ZnWO₄ [P2/c] by DFT-r2SCAN -> εs 18 [experiment: static permittivity 16.6]
Cs3Sb2I9 [P-3m1] by DFT-HSE06 -> theoretical VBM–CBM gap 1.8 eV [experiment: band gap 2.05 eV (layered perovskite)]
Zr3InN4 [Pm-3m] by DFT-PBE -> atomic volume 13 Å^3/atom
Zn₃Ga₂Se₆ [R3] by strained cells' levels (r2SCAN, without spin-orbit coupling) -> DP constant for holes 1.5 eV
K₂PtH₆ [Fm3̄m] by DFT-r2SCAN -> density ρ 3.47 g/cm³, formation energy with respect to competing phases -102 meV atom⁻¹, cohesive energy of the solid 2.86 eV/atom
Pb₃In₂Se₆ [C2/m] by DFT-r2SCAN -> formation energy from the elements -0.6 eV/atom
Zr₃Pt₃Sb₄ [I4̄3d] by DFT-r2SCAN -> density ρ 10.60 g/cm³, formation energy with respect to competing phases 64 meV atom⁻¹, cohesive energy of the solid 5.34 eV/atom
MgGeAs2 [I-42d] by DFT-PBEsol -> lowest zone-center optical phonon frequency (negative if imaginary) 62.50 cm⁻¹, average lattice thermal conductivity at room temperature 8.916 W/m·K, lattice contribution to the thermal conductivity normal to the c axis at room temperature 8.798 W/m·K, c-axis phonon thermal conductivity κph at room temperature 9.152 W/m·K, mean phonon thermal conductivity κph at room temperature, excluding phonon-isotope scattering 9.051 W/m·K
beta-HgS by DFT-PBEsol -> incompressibility 60 GPa [experiment: HgS (cinnabar, P3121): bulk modulus 19.4 GPa (powder, compressibility data)]
SrLa₃ZnNiO₈ [Cm] by r2SCANh -> electronic band gap (r2SCANh hybrid meta-GGA) 2.29 eV, difference between the direct and fundamental band gaps (r2SCANh) 0.00 eV
Y2O2IBr [R3m], temperature: 300 by Boltzmann equation in r2SCAN+rVV10 -> direction-averaged lattice contribution to the thermal conductivity at room temperature from Boltzmann transport theory at the r2SCAN level 8.84 W/m·K, minimum over directions of the lattice thermal conductivity κl at room temperature from r2SCAN Boltzmann transport 1.15 W/m·K, maximum-to-minimum directional phonon thermal conductivity ratio at room temperature from vdW-corrected r²SCAN 11.1, mean phonon Γ/ω (r2SCAN+vdW, 300 K) 1.3 %, fractional contribution of intermode tunnelling to κph at room temperature from the phonon Boltzmann equation in r2SCAN 1 %
(112̄0)-oriented Ti₂NCl surface [P6̄m2], 4.5 Å thick by DFT (LDA) -> E_vac − E_VBM 4.3 eV